r²SCAN predicts that TaNbFe2B2 (Amm2) has a shear modulus of 147 GPa, a Young's modulus of 364 GPa, a Poisson ratio of 0.24, a density of 9.80 g/cm³, a hydrostatic bulk modulus of 232 GPa and a universal anisotropy index of 0.27.

r²SCAN gives ErNiGe2 (Immm) a mean interband ε2 from 800 to 2500 nm of 25.

r²SCAN+rVV10 predicts that RbKSiSe3 (C2/m) has a quadrupole coupling size (K) of 1.33 MHz, a highest NQR line (K) of 0.720 MHz, a field gradient Vzz (Si) of -3.16 ×10²¹ V/m² and a field gradient's asymmetry (Si) of 0.68.

PBEsol predicts that ZrSn (P4/mmm) has a resistivity times mean free path, ρλ (along c) of 16.48 10⁻¹⁶ Ω m².

r²SCAN+rVV10 predicts that P-6m2 NbN(10-10) on P-62m TaN(11-20) has a shortest distance across of 2.11 Å.

r²SCAN+D4 gives B11 TiAg (P4/nmm) a formation energy of -0.05 eV per atom. Experiment gives it a formation enthalpy of -3.199 kJ/mol, or -0.01658 eV/atom (powder, direct synthesis calorimetry).

r²SCAN+rVV10 predicts that Hf3ZnN (Pm-3m) has a magnetic moment of 0.00 μB per atom.

r²SCAN+U predicts that BaMn2F6 (P-31m) has an electron mass (in the ab plane) of 0.53 m_e and an electron mass (along c) of 0.56 m_e.

r²SCAN predicts that RbFeCl3 (Pm-3m) has a transverse speed of sound in a polycrystal of 2.531 km/s and an elastic Debye temperature of 290.6 K.

r²SCAN predicts that Se 3d core-level photoemission in rhombohedral bismuth selenide (R-3m) (reference: 2H-NbSe2, in space group 194) has a binding energy from the valence band top of 53.17 eV, a binding energy shift of 0.07 eV, an initial state part of the shift of 0.03 eV and a screening part of the shift of 0.04 eV.

r²SCAN+rVV10 gives the 121Sb Mössbauer resonance in Pb2SbBr (R-3m) an isomer shift against InSb (Sb) of 0.25 mm/s, a quadrupole coupling (Sb) of 2.01 mm/s, a field gradient Vzz (Sb) of -4.58 ×10²¹ V/m² and a field gradient's asymmetry (Sb) of 0.00.

r²SCAN predicts that V2GeC MAX phase has a rms displacement along one axis at 0 K (V) of 0.037 Å, a rms displacement along one axis at 0 K (Ge) of 0.039 Å and a rms displacement along one axis at 0 K (C) of 0.051 Å.

r²SCAN predicts that Ti4In5Al2 (P2/m) (remark: metallic, and in good metals electrons carry most of the heat) has a bulk over shear modulus of 1.49, a longitudinal sound speed of 5.15 km/s, a transverse sound speed of 3.07 km/s, a mean sound speed of 3.40 km/s, a Debye temperature of 378 K and a minimum lattice thermal conductivity of 0.88 W/(m K).

r²SCAN+rVV10 predicts that the (101) surface of CdTe2 (Pnnm) has a surface ionization energy of 4.95 eV.

GAM predicts that LiRh2Mg (Fm-3m) has a lowest optical phonon at the zone centre (negative if imaginary) of 138.4 cm⁻¹.

r²SCAN predicts that Zr5Pd (P4/mmm) has an elastic constant (C11) of 168 GPa, an elastic constant (C12) of 61.6 GPa, an elastic constant (C13) of 93.7 GPa, an elastic constant (C33) of 109 GPa, an elastic constant (C44) of 59.8 GPa and an elastic constant (C66) of 31.2 GPa.

r²SCAN+D3 gives CsSbS2 (P2_1/c) a volume of 32.4 Å³ per atom. Experiment gives it a volume of 32.64 Å³/atom (diffraction).

r²SCAN gives Ti3NbO8 (P2/m) (remark: the magnetic order is undecided) a largest atomic moment of 0.11 μB, a magnetisation of 0.05 T, a size of the spin polarisation at Fermi level of 64 % and a lead of parallel spins over the best other order of 2 meV per magnetic atom.

r²SCAN+rVV10 predicts that glassy Ga-Sn-Zn-O (cation ratio Ga:Sn:Zn = 40:36:24) (remark: a learned potential made the glass) has a density of 5.92 g/cm³.

r²SCAN with HSE06 band edges gives Y-site Zr in Sr6YAl(BO3)6 (R-3) (in the growth environment that most promotes this defect) a formation energy with Fermi level at valence band top (charge +1) of -4.26 eV, a formation energy with Fermi level at valence band top (charge 0) of 1.02 eV, a formation energy with Fermi level at valence band top (charge -1) of 6.99 eV, a formation energy with Fermi level at valence band top (charge -2) of 13.16 eV and a formation energy with Fermi level at valence band top (charge -3) of 19.39 eV.

HSE06 + SOC predicts that Hf3Pt4Bi2Sb2 (I-42m) has a undoped conductivity over relaxation time (600 K) of 0.0058 ×10¹⁸ per Ω m s and a undoped conductivity over relaxation time (900 K) of 0.11 ×10¹⁸ per Ω m s.

HSE06 gives Si-site Mg adjacent to Si-site C in α-quartz silica (P3_221) (remark: C_Si–Mg_Si can rearrange into a lower defect; some electrons of C_Si(-2) may be the host's own; the host may rearrange around C_Si(-2)) a binding energy (positive if they attract) (Fermi level at the conduction band's bottom) of 0.56 eV.

r²SCAN with HSE06 band edges predicts that P vacancy in Hg2Ge2AsP3 (C2) (site 4c at 0.25 0.24 0.28, in the growth that favours it most) (remark: further charges may be stable) has a formation energy with Fermi level in mid gap of 1.57 eV.

r²SCAN gives Ca3ZnN (Pm-3m) a volume of 23.1 Å³ per atom.